Benchmark for CdCr2S4 thiospinel

Net moment: experiment: 0.857 μB/atom (at 2 K, by SQUID magnetometry, on a single crystal); 0.8571 μB (saturation moment per atom) | calculated: RPBE 0.857 μB/atom; PBE0 0.857 μB/atom; DFT-PBE 0.857 μB/atom; LAK 0.857 μB/atom; HSE03 0.857 μB/atom; DFT-HSE06 0.857 μB/atom; DFT (LDA) 0.857 μB/atom; LDA (VWN) 0.856 μB/atom; r2SCANh 0.857 μB/atom; DFT-r2SCAN 0.857 μB/atom; PW91 0.857 μB/atom; LDA+U 0.857 μB/atom; DFT-PBEsol 0.857 μB/atom; AM05 0.857 μB/atom
Density: experiment: 4.26 g/cm³ (spinel, X-ray); 4.259 g/cm³ (spinel, theoretical density of fully dense material) | calculated: DFT-r2SCAN 4.21 g/cm³; DFT-PBEsol 4.369 g/cm³; r2SCAN+rVV10 4.26 g/cm³; DFT-PBE 4.177 g/cm³
Curie-Weiss temperature: experiment: 156 K (spinel); 155 K (from the magnetic susceptibility, on a single crystal); 135 K (spinel); 152 K (spinel) | calculated: DFT-r2SCAN 242 K
Volume: experiment: 19.05 Å³/atom (diffraction) | calculated: DFT (LDA) 17.95 Å³/atom; revPBE 20.07 Å³/atom; SevenNet-l3i5 (machine-learned potential) 19.66 Å³/atom; MS2 19.36 Å³/atom; vdW-DF2 21.08 Å³/atom; DFT-HSE06 19.42 Å³/atom; MACE-MPA-0 (machine-learned potential) 19.65 Å³/atom; vdW-DF-cx 18.93 Å³/atom; DFT-PBEsol 18.69 Å³/atom; r2SCAN+rVV10 19.2 Å³/atom; PBE0 19.39 Å³/atom; DFT-r2SCAN 19.42 Å³/atom; DFT-PBE 19.57 Å³/atom; LDA+U 18.54 Å³/atom
Band gap: experiment: 1.57 eV (optical gap, spinel, absorption edge) | calculated: B3LYP 2.31 eV; DFT (LDA) 0.00 eV; DFT-HSE06 1.98 eV; G0W0@r2SCAN+U with spin-orbit coupling, on the r2SCAN structure 2.33 eV; DFT-PBE 0.50 eV; DFT-r2SCAN 1.31 eV; DFT-PBEsol 0.20 eV; optB86b-vdW 0.40 eV; PBE0 2.66 eV; G0W0@r2SCAN+U, on the r2SCAN structure 2.36 eV; rev-vdW-DF2 0.37 eV; SCAN 1.32 eV; CAM-B3LYP, on the r2SCAN structure 4.62 eV; G0W0@r2SCAN, on the r2SCAN structure 1.92 eV
Highest zone-center phonon (calculated without LO-TO splitting): experiment: 396 cm⁻¹ (cubic spinel, single crystal, Raman scattering) | calculated: PET-OMat-S (machine-learned potential) 370.7 cm⁻¹; DFT-r2SCAN 387.2 cm⁻¹; PBEsol+U 374 cm⁻¹; DFT-PBEsol 382.1 cm⁻¹; DFT-PBE 366.9 cm⁻¹; MACE-MPA-0 (machine-learned potential) 351.5 cm⁻¹
Curie temperature: experiment: 84.5 K (spinel, single crystal); 84.6 K (from magnetisation and susceptibility, on a single crystal); 85 K (spinel) | calculated: HSE06 fit to orders, Monte Carlo, by the fit to orders in HSE06 134 K; DFT-r2SCAN 129 K
Electronic dielectric constant: experiment: 7.84 (spinel, 79 K); 7 (normal cubic spinel, single crystal, 300 K, far-infrared reflectivity fit); 6.9 (295 K, far-infrared spectra) | calculated: RPBE 9.76; PBE0 7.18; HSEsol 7.53; DFT-PBE 10.2; r2SCAN and HSE06 7.3; r2SCAN shifted to the HSE06 gap 7.52; revPBE 9.85; DFT-HSE06 7.3; DFT (LDA) 12.9; PBEsol+U 9.35; DFT-PBEsol 11; PBE+U 9.05; B3LYP 7.44; r2SCAN with independent particles and HSE06's gap, on the r2SCAN structure 7.52
Static dielectric constant: experiment: 9.79 (spinel, 300 K); 9.66 (spinel, 79 K) | calculated: HSEsol 10.1; r2SCAN+D4, with HSE06's ε∞ 10.2; RPBE 13.2; DFT-PBEsol 13.8; r2SCAN+rVV10, with HSE06's ε∞ 10.2; DFT-PBE 13.4; PBE0 10.1; PBEsol+U 11.6; DFT (LDA) 15.6; BLYP 13.8; r2SCAN, with HSE06's ε∞ 10.3; revPBE 13.2; DFT-HSE06 10.2; r2SCAN and HSE06 10.3
Debye temperature: experiment: 415 K (calorimetric, from heat capacity, 172-673 K) | calculated: r2SCAN+rVV10 350.6 K; DFT-PBE 342.6 K; PET-OMat-S (machine-learned potential) 298.9 K; DFT-r2SCAN 355 K